DFT results

* cubic BAs (space group F-43m), +1.2% uniaxial strain along [111]: PBE+D3 minimum optical phonon frequency ω_min at the Γ point (imaginary modes negative) 678.6 cm^-1
* tetragonal Al5LaPtTi2 (space group #99): r2SCAN bulk modulus B_0 108 GPa
* tetragonal AuSe2Tl (space group #127): HSEsol formation energy from the elements -0.21 eV per atom
* tetragonal Cu4S4Ti (space group #121), (001) slab, 20.9 Å slab: WC (remark: doubtful: it includes the strain energy of another functional's geometry) E_surf 0.33 J/m²
* cubic perovskite CsCdF3 (space group Pm-3m), +2% biaxial strain in the (001) plane, other dimensions held: rSCAN (remark: doubtful) orientationally averaged effective hole mass (harmonic average) 0.996 m0
* zinc-blende CdTe (space group F-43m), +1.5% biaxial strain in the (001) plane, other dimensions held: WC orientationally averaged effective hole mass (harmonic average) 0.118 m0 [expt.: unstrained CdTe (F-43m): hole mass 0.72 mₑ (of the heavy hole)]
* orthorhombic As3Rh3Ti2V (space group #44): r2SCAN ρ_calc 7.57 g/cm3, energy relative to competing phases 53 meV atom⁻¹, cohesive energy (E_coh) 5.16 eV per atom, density of states at the Fermi level 0.25 per eV per atom
* NiAs-type NiSb: PBE N(E) within ~0.2 eV of E_F 0.502 states/eV per atom